Calculated properties

compound & symmetry & case & functional & remark & result & experiment \\
\hline
AlNa$_{3}$As$_{2}$ & No. 72 & - & r²SCAN, of the electrons alone, at long wavelengths & - & birefringence magnitude 0.244; optical index n 2.537 & - \\
MgZnO2 & P-6m2 & -2% biaxial strain in the (0001) plane & PBEsol+D3(BJ) & - & calculated direct gap E$_{g}$,dir 1.780 eV & MgZnO2 (alloy, P63mc): band gap = 4.5 eV (film) \\
IrLiS$_{2}$ & No. 62 & - & r²SCAN+rVV10 & - & mass per unit volume 7.31 g cm⁻³; energy above the convex hull of competing phases 35 meV atom⁻¹; atomisation energy per atom 4.70 eV atom⁻¹ & - \\
Y2ScTl3 & P-3m1 & - & r²SCAN & - & volume per atom 25.8 Å³ per atom & - \\
β-tin Si & I41/amd & +4.5% uniaxial strain along [110], other dimensions held & GFN1-xTB (tight binding) & without LO-TO splitting & top zone-centre optical mode 259 cm-1 & unstrained Si (Fd-3m): highest zone-centre phonon = 520 cm⁻¹ (Raman scattering) \\
Pd$_{2}$ScGe$_{2}$ & No. 139 & element: Ge & PBEsol, harmonic & - & single-axis r.m.s. vibration amplitude of germanium at 298 K calculated with the PBEsol functional 0.104 Å & - \\
GaYGe & No. 156 & - & r²SCAN & - & ΔH$_{f}$ -0.73 eV atom⁻¹ & - \\
Nb$_{3}$TaN$_{4}$ & No. 187 & - & SevenNet-l3i5 (machine-learned potential) & - & ΔH$_{f}$ -1.08 eV atom⁻¹ & - \\
Hf$_{6}$C$_{5}$N & No. 12 & - & PET-OMAD-S (machine-learned potential) & - & ΔH$_{f}$ -1.21 eV atom⁻¹ & - \\
La5Y2Rh3 & I213 & - & r²SCAN & - & mass per unit volume 6.90 g cm⁻³; energy above the convex hull of competing phases 39 meV atom⁻¹; atomisation energy per atom 4.97 eV atom⁻¹; total density of states (TDOS) at E$_{F}$ 0.71 per eV per atom & - \\
AlSe & C2/m & sheet, 1 layer & r²SCAN+D3(BJ) & - & energy of cleavage 0.22 J/m^2 & - \\
PtSnS$_{4}$ & - & 2D sheet, in-plane ε$_{xx}$ = ε$_{yy}$ = +2% & HSE06 & - & calculated E$_{gap}$ 2.26 eV & - \\
ReW & No. 221 & - & optB86b-vdW & - & density of states within about 0.2 eV of the Fermi energy 0.890 states/eV per atom; free-carrier plasma energy averaged over all directions 8.490 eV; orientation-averaged ρλ product 4.956 10⁻¹⁶ Ω m² & - \\
GaInSe$_{2}$ & No. 156 & Zn replacing Ga (site 1 of 2), 1 of 8 replaced & TASK & doubtful: the moment doesn't fit the electron count, so bands are partly filled on this k-mesh & net spin magnetization integrated over the cell 0.556 μB; largest local magnetic moment (spin contribution) 0.026 μB & - \\
FeGeO3(OH) & Pm & - & r²SCAN+U & - & mass per unit volume 5.21 g cm⁻³; energy above the convex hull of competing phases 56 meV atom⁻¹ & - \\
hcp scandium(10$\bar{1}$1) surface & No. 194 & - & PBE & - & electron work function 3.35 eV & Sc (hcp, P63/mmc): work function = 3.5 eV \\